| formula | space group | case | method | result | experiment |
|---|---|---|---|---|---|
| tetragonal Ti2CoAl2 | I4mm | - | DFT-r2SCAN | unit-cell edge length a 2.799 Å; cell parameter along the c axis 18.44 Å; ρ 4.795 g cm⁻³; mean nearest-neighbor separation 2.611 Å; average distance d_avg from Co to the 12 nearest atoms 2.598 Å | - |
| NiPtBi2 | P-3m1 | - | DFT-r2SCAN | unit-cell edge length a 4.282 Å; cell parameter along the c axis 5.327 Å; ρ 13.19 g cm⁻³; mean nearest-neighbor separation 2.718 Å | - |
| wolframite indium niobate | - | substitutional iridium on the niobium site, 1 in 4 | DFT-HSE06 | unit-cell edge length a 4.822 Å; unit cell dimension b 5.772 Å; cell parameter along the c axis 5.150 Å; average distance from the dopant site to its 6 nearest neighbors 1.962 Å; volumetric strain based on volume per atom -0.585 % | - |
| Ti3Si5Ge | C2 | -0.75% uniaxial strain along [100] | DFT-r2SCAN | unit-cell edge length a 4.705 Å; unit cell dimension b 8.228 Å; cell parameter along the c axis 6.602 Å; ρ 4.635 g cm⁻³; mean nearest-neighbor separation 2.564 Å; minimum first-shell distance around Si 2.538 Å | - |
| trigonal InAl5N5As | P3m1 | substitutional lead on the indium site, 1 in 4 | DFT-PBEsol | unit-cell edge length a 3.273 Å; cell parameter along the c axis 16.66 Å; average distance from the dopant site to its 4 nearest neighbors 2.386 Å; volumetric strain based on volume per atom 0.673 % | - |
| SnAu2SbBi2 | Cm | at 4 GPa | DFT-PBEsol | unit-cell edge length a 8.180 Å; unit cell dimension b 4.799 Å; cell parameter along the c axis 8.316 Å; ρ 11.40 g cm⁻³; mean nearest-neighbor separation 2.856 Å; minimum first-shell distance around Sn 2.817 Å | - |
| rhombohedral V2IrC | R3m | - | DFT-r2SCAN | unit-cell edge length a 2.840 Å; cell parameter along the c axis 19.56 Å; ρ 11.16 g cm⁻³; mean nearest-neighbor separation 2.160 Å; smallest interatomic separation 1.994 Å | - |
| spinel ZnCr2S4 | Fd-3m | - | DFT-HSE06 | unit-cell edge length a 10.018 Å | a = 9.98 Å (spinel) |
| HfTeHI | R3m | - | r2SCAN+D3(BJ) | unit-cell edge length a 3.743 Å; cell parameter along the c axis 22.39 Å | - |
| tetragonal Li2RaGeSe4 | I-42m | +0.8% biaxial strain in the (001) plane | DFT-HSE06 | unit-cell edge length a 7.093 Å; cell parameter along the c axis 8.592 Å; ρ 4.828 g cm⁻³; mean nearest-neighbor separation 2.573 Å; minimum first-shell distance around Ra 3.389 Å; d_max from Ra to its first coordination shell 3.493 Å | - |
| YZr3C2S2 | P3m1 | N substituting for C (next to 6 Zr), 1 in 8 | DFT-r2SCAN | unit-cell edge length a 3.476 Å; cell parameter along the c axis 12.39 Å; average distance from the dopant site to its 6 nearest neighbors 2.346 Å; volumetric strain based on volume per atom -0.531 % | - |
| α-calcium tetraborate | - | - | BLYP | unit-cell edge length a 8.022 Å; unit cell dimension b 9.990 Å; cell parameter along the c axis 14.695 Å; β angle 120.37 ° | - |
| trigonal ScCuS2 | P3m1 | - | DFT-r2SCAN | unit-cell edge length a 3.734 Å; cell parameter along the c axis 5.998 Å; ρ 3.959 g cm⁻³; mean nearest-neighbor separation 2.344 Å | a = 3.733, c = 6.098 Å (diffraction) |
| monoclinic InMoO4F | C2/m | at 6 GPa | DFT-r2SCAN | unit-cell edge length a 8.520 Å; unit cell dimension b 6.997 Å; cell parameter along the c axis 6.965 Å; ρ 4.957 g cm⁻³; mean nearest-neighbor separation 1.850 Å; minimum first-shell distance around Mo 1.752 Å | - |
| olivine-type lithium nickel phosphate | - | - | RPBE | unit-cell edge length a 10.255 Å; unit cell dimension b 6.020 Å; cell parameter along the c axis 4.780 Å | a = 10.03, b = 5.847, c = 4.677 Å (olivine, orthorhombic, single crystal, 300 K, Pnma setting, neutron diffraction, on the paper's own axes) |
| monoclinic FrAgCu2Se2 | C2/m | - | DFT-r2SCAN | unit-cell edge length a 9.930 Å; unit cell dimension b 5.346 Å; cell parameter along the c axis 7.277 Å; ρ 5.297 g cm⁻³; mean nearest-neighbor separation 2.562 Å; lattice parameter β (conventional cell) 91.46 ° | - |